First-principles data

Within HSE06+D3, Bi4Sb2S3 (P-3m1) (under biaxial strain of +0.75% in the (0001) plane) is found to have a theoretical minimum direct band gap of 0.944 eV, a strain energy per atom of 1.041 meV/atom and an avg. in-plane stress (+ = tension) of 0.774 GPa. Within DFT-HSE06, Cu2PbSnSeTe3 (Ama2) is found to have a theoretical minimum direct band gap of 1.233 eV. rocksalt gallium(III) nitride (Fm-3m) (+4.5% biaxial strain parallel to (110), zero out-of-plane strain) was studied in DFT-HSE06, where its theoretical minimum direct band gap equals 2.769 eV, its strain energy per atom equals 66.87 meV/atom and its avg. in-plane stress (+ = tension) equals 23.09 GPa. Measurements on unstrained GaN (2H, P63mc) find a band gap of 3.44 eV (direct). KMg4As3 (P4/mmm) (on the lattice of KMg4Sb3) was studied in M06-HF, where its theoretical minimum direct band gap equals 5.312 eV. Ca2SbPO6 (Cmcm) was studied in DFT-HSE06, where its theoretical minimum direct band gap equals 4.198 eV and its hole effective mass (harmonic mean over directions) equals 3.375 m₀. Within PBE0+SOC, AgGa2PTe2 (I-4m2) is found to have a theoretical minimum direct band gap of 1.397 eV. Within WC, Ba2LaAsO6 (Fm-3m) is found to have a theoretical minimum direct band gap of 3.893 eV. Within PBEsol+SOC, CsKAsH (P3m1) is found to have a theoretical minimum direct band gap of 0.844 eV. K2LiScI2Br4 (I4/m) (+1.5% biaxial strain parallel to (110), zero out-of-plane strain) was studied in DD-r2SCANH, where its theoretical minimum direct band gap equals 5.523 eV. the calcium titanium oxide CaTi2O5 (C2) was studied in r2SCAN+rVV10, where its theoretical minimum direct band gap equals 3.209 eV. Within DFT-PBEsol, the barium silver nitride BaAgN (C2/c) (+2.4% axial strain along [010] at fixed cross-section) is found to have a theoretical minimum direct band gap of 0.335 eV. WO3 (tungstic oxide) (Pbcm) (ε_[100] = -0.75%, uniaxial) was studied in WC, where its theoretical minimum direct band gap equals 0.986 eV. In the lab, unstrained WO3 (P21/c) shows a smallest direct gap of 3.5 eV (direct optical gap, photoelectrochemical). Within DFT (LDA), the rubidium sodium magnesium arsenide RbNaMg2As2 (P4mm) is found to have a theoretical minimum direct band gap of 0.883 eV. Within CAM-B3LYP, the tin lead oxide Sn3PbO8 (Pm) (under biaxial strain of +2% in the (001) plane) is found to have a theoretical minimum direct band gap of 4.746 eV and a median of the optical transition energies of 12.34 eV. Cd4Zn3S5Te2 (R3m) was studied in DFT-HSE06, where its theoretical minimum direct band gap equals 0.514 eV and its hole effective mass (harmonic mean over directions) equals 0.335 m₀. Within HISS, tetragonal urea (CH4N2O) is found to have a theoretical minimum direct band gap of 7.485 eV and a hole effective mass (harmonic mean over directions) of 4.562 m₀. Experimentally, it has an optical gap of 6.18 eV (optical data). Sr2Ca2Cd2P2BiSb (Cm) was studied in DFT-r2SCAN, where its theoretical minimum direct band gap equals 0.757 eV. Within evGW@r2SCAN, MgZn3S2Se2 (R3m) is found to have a theoretical minimum direct band gap of 3.314 eV. Within M06-2X, SnF4 (tin tetrafluoride) (I-43m) is found to have a theoretical minimum direct band gap of 9.380 eV. face-centered cubic argon was studied in PBEsol+D3+SOC, where its theoretical minimum direct band gap equals 8.550 eV. Experimentally, Ar (Fm-3m) has a band gap of 14.2 eV (fcc). the strontium gallium arsenide SrGaAs (P3m1) was studied in DFT-r2SCAN, where its theoretical minimum direct band gap equals 0.853 eV. the cesium iridium telluride CsIrTe2 (R-3m) (ε_[0001] = +0.75%, uniaxial) was studied in DFT-HSE06, where its theoretical minimum direct band gap equals 1.623 eV. MoSe3 (Pnma) was studied in rSCAN, where its theoretical minimum direct band gap equals 0.455 eV. Within DFT-HSE06, YAuSSe (Cmm2) is found to have a theoretical minimum direct band gap of 1.205 eV.